h-Fe3O4 in Cmcm, no. 63 by r2SCAN+U -> average vibrational frequency of the iron atoms 219 cm^-1, average vibrational frequency of the oxygen atoms 413 cm^-1
NbRb2Br2Cl4 in I4/mmm, no. 139 by HSE -> calculated band-gap energy 1.23 eV
ordered Sn0.125Ge0.125Si0.75 in Pmm2, no. 25, neutral Sn monovacancy, 32 atoms/cell by MGGAC (remark: doubtful) -> net spin magnetic moment per cell 0.011 μB
Ir3CaSi7(10-11) surface in R-3c, no. 167, top layer Si, then IrSi by r²SCAN -> average surface formation energy 1.68 J/m², azimuthally averaged mean surface stress (tensile > 0) 0.6 N/m
MoCrF6(01-12) surface in R-3, no. 148, top layer F, then 2 F by r2SCAN+U -> change in distance of the outermost F atoms from the slab midplane on relaxation -0.10 Å
C4H8CuF2N2O2 in P2_1/c, no. 14 by r2SCAN+rVV10 -> elastic stiffness constant C46 -3.6 GPa
wurtzite AlN in P63mc, Y on Al's site next to interstitial H by HSE -> (+/-) charge transition level above the VBM 3.40 eV, (+/-) charge transition level below the CBM 2.20 eV
delafossite CrCuO2 by r2SCANh -> bulk modulus B 178 GPa [measured: bulk modulus = 156 GPa (3-layer polytype, powder, synchrotron XRD in diamond anvil cell)]
CuTi5Sb3 in P6_3/mcm, no. 193 by r²SCAN -> σ_abs/V for a small spherical nanoparticle in water at λ = 400–700 nm 17 μm²/μm³, σ_abs/V for a small spherical nanoparticle in water at λ = 700–1350 nm 5.5 μm²/μm³
half-Heusler NiYSb, Sb monovacancy, growth conditions most conducive to defect formation by r2SCAN with HSE06 band edges -> defect formation energy E^f for a mid-gap Fermi level 2.94 eV
Ba3In2O6 in I4/mmm, In on Ba's site, site 2a at 0 0 0 by r2SCAN with HSE06 band edges -> (+/0) charge transition level above the VBM 2.09 eV, (+/0) charge transition level below the CBM 0.01 eV
Yb2FeAl3 in R-3m by r²SCAN -> net magnetization 0.25 T, Fermi-level spin polarization 6 %